{"formula": "C6H16CdN2O11", "sg": "C2/c", "xc": "r2SCAN+rVV10", "elastic stiffness C44 [GPa]": 13.7, "elastic stiffness C55 [GPa]": 12.1, "elastic stiffness C66 [GPa]": 7.0, "elastic stiffness C15 [GPa]": -4.4, "elastic stiffness C25 [GPa]": -10.2, "elastic stiffness C35 [GPa]": -8.6}
{"formula": "iron vanadium oxide FeVO4", "sg": "P-1", "xc": "r2SCAN+U", "bulk elastic modulus [GPa]": 157, "observed": "FeVO4 (P2/c): bulk modulus = 174 GPa (high-pressure powder XRD)"}
{"formula": "Mg2Au2Ag", "sg": "P4/mbm", "case": "neutral Au-on-Mg antisite, 30-atom cell, from the pure elements", "xc": "r2SCAN+SOC", "remark": "doubtful: it includes the strain energy of another functional's geometry", "formation energy [eV]": 1.10}
{"formula": "RhRuO4", "sg": "I41md", "xc": "DFT-r2SCAN", "formation energy per atom [eV/atom]": -1.10}